First-principles data

compound	symmetry	system	measured	method	cell volume per atom [Å³ per atom]
wurtzite ZnTe	-	uniaxial strain ε = +1.6% along [0001]	unstrained ZnTe (P63mc): volume = 27.59 Å³/atom (diffraction)	GGA-PBEsol	28.0
cubic perovskite KPaO3	-	-	-	r²SCAN	16.5
PbMnTeO6	No. 149	-	-	r2SCAN+U	13.6
Be5Se4I2	P-4m2	-	-	r2SCAN+rVV10	20.7
CaMg2Sb2	P-3m1	at 2 GPa	CaMg2Sb2 (P-3m1) at ambient pressure: volume = 28.51 Å³/atom (diffraction)	LDA	26.1
NaLi2Sb	No. 225	-	-	r2SCAN+D3(BJ)	19.1
Sm2MgO2Se2	No. 137	-	-	GGA-PBE	20.8
B1 PbTe	-	+1.5% equibiaxial strain in (001)	unstrained PbTe (Fm-3m): volume = 33.61 Å³/atom (298 K, diffraction)	GGA-PBEsol	34.4